Computed values

crystal, symmetry, case, theory, result, observed
orthorhombic RhGe, -, -, r2SCAN+rVV10, cell parameter a 5.652 Å; unit-cell edge length b 3.288 Å; cell length c 6.425 Å, "a = 5.704, b = 3.215, c = 6.504 Å (orthorhombic MnP-type, Pnma setting, single crystal X-ray diffraction, on the paper's own axes)"
IrSe2, Pnma, -, SCAN, cell parameter a 20.986 Å; unit-cell edge length b 3.748 Å; cell length c 5.943 Å, "a = 20.94, b = 3.74, c = 5.93 Å (diffraction, on the paper's own axes)"
monoclinic In₂Ga₆N₇Sb, "Pm, no. 6", -, GGA-PBEsol, cell parameter a 5.297 Å; unit-cell edge length b 3.214 Å; cell length c 13.50 Å, -
monoclinic CsRb₂Ir₃S₆, "Cm, no. 8", -2% (001) biaxial strain, HSE, cell parameter a 6.300 Å; unit-cell edge length b 10.91 Å; cell length c 7.616 Å; D_calc 7.082 g/cc; average nearest-neighbor distance ⟨d_NN⟩ 2.593 Å; shortest Ir–neighbor distance in the first coordination shell 2.367 Å, -
Y3IrPdAgIn3, P3, -, r²SCAN, cell parameter a 7.800 Å; cell length c 3.764 Å, -
monoclinic ScVO₄, "P2/c, no. 13", pressurized to 12 GPa, r²SCAN, cell parameter a 4.692 Å; unit-cell edge length b 5.051 Å; cell length c 4.894 Å; D_calc 4.621 g/cc; average nearest-neighbor distance ⟨d_NN⟩ 1.813 Å; shortest O–neighbor distance in the first coordination shell 1.697 Å, "ScVO4 (I41/amd) at ambient pressure: density = 3600 kg/m³, or 3.6 g/cm³"
rock-salt GeTe, -, pressurized to 4 GPa, r²SCAN, cell parameter a 5.842 Å; D_calc 6.671 g/cc; average nearest-neighbor distance ⟨d_NN⟩ 2.921 Å; shortest Ge–neighbor distance in the first coordination shell 2.921 Å; longest center-to-vertex distance in the Ge coordination polyhedron 2.921 Å; volumetric change -6.620 %, "GeTe (halite, Fm-3m) at ambient pressure: density = 6.14 g/cm³; GeTe (rock salt, Fm-3m) at ambient pressure: a = 5.996 Å"
hexagonal CsAlF₄, -, -, HSE, cell parameter a 9.578 Å; cell length c 3.728 Å, "a = 9.5, c = 3.713 Å (diffraction)"
tetragonal TiAu₂, "I4/mmm, no. 139", "Mg_{Ti} center, 1 out of 9", r²SCAN, cell parameter a 3.440 Å; cell length c 8.565 Å; average of the 10 shortest interatomic distances from the doping site 2.830 Å; per-atom volume change ΔV/V_0 0.112 %, -
LuN, Fm-3m, -, HSE, cell parameter a 4.758 Å, "a = 4.765 Å (295 K, powder X-ray diffraction)"
spinel CdIn2O4, Fd-3m, -, GGA-PBEsol, cell parameter a 9.191 Å, a = 9.165 Å (spinel)
elpasolite Cs₂NaBiCl₆, -, -, GGA-PBEsol, cell parameter a 10.809 Å, "a = 10.839 Å (cubic double perovskite, single crystal, 300 K, X-ray diffraction)"